{"formula": "LiScO2 (I41/amd, 16 atoms per cell, powder, synchrotron X-ray diffraction)", "source": "experimental", "volume of the conventional unit cell [Å³]": 164}
{"formula": "Mn6Ni16Si7 (Th6Mn23 type (G phase), Fm-3m, Z = 4)", "source": "experimental", "volume of the conventional unit cell [Å³]": 1390}
{"formula": "RbMnO4 (Pnma, 24 atoms per cell, diffraction)", "source": "experimental", "volume of the conventional unit cell [Å³]": 418}
{"formula": "Ca2B2O5 (P21/c, Z = 4, diffraction)", "source": "experimental", "volume of the conventional unit cell [Å³]": 434}
{"formula": "KMoP2O7 (P21/c, 44 atoms per cell, diffraction)", "source": "experimental", "volume of the conventional unit cell [Å³]": 610}
{"formula": "BeTe (zincblende, F-43m, 8 atoms per cell)", "source": "experimental", "volume of the conventional unit cell [Å³]": 178}
{"formula": "GeSe (Pnma, Z = 4, diffraction)", "source": "experimental", "volume of the conventional unit cell [Å³]": 183}
{"formula": "BaCrO3 (P63/mmc, Z = 4, 295 K, synchrotron powder X-ray diffraction)", "source": "experimental", "volume of the conventional unit cell [Å³]": 262}
{"formula": "C10H22Cl2CuN2 (C2, 74 atoms per cell, 300 K, diffraction)", "source": "experimental", "volume of the conventional unit cell [Å³]": 662}
{"formula": "Rb2SnI6 (Fm-3m, 36 atoms per cell, diffraction)", "source": "experimental", "volume of the conventional unit cell [Å³]": 1560}
{"formula": "Pr2O2Se (hexagonal, P-3m1, 5 atoms per cell)", "source": "experimental", "volume of the conventional unit cell [Å³]": 98}
{"formula": "Zr2Si (I4/mcm, Z = 4, powder, Debye-Scherrer X-ray diffraction)", "source": "experimental", "volume of the conventional unit cell [Å³]": 232}
{"formula": "EuO (Fm-3m, 8 atoms per cell, diffraction)", "source": "experimental", "volume of the conventional unit cell [Å³]": 136}
{"formula": "TlNbOCl4 (Pbca, 56 atoms per cell, crystal structure determination)", "source": "experimental", "volume of the conventional unit cell [Å³]": 1500}
{"formula": "Rb2S (antifluorite, Fm-3m, 12 atoms per cell)", "source": "experimental", "volume of the conventional unit cell [Å³]": 448}
{"formula": "NH4CuMoS4 (I-4, 22 atoms per cell, single crystal, 293 K, single-crystal X-ray diffraction)", "source": "experimental", "volume of the conventional unit cell [Å³]": 346}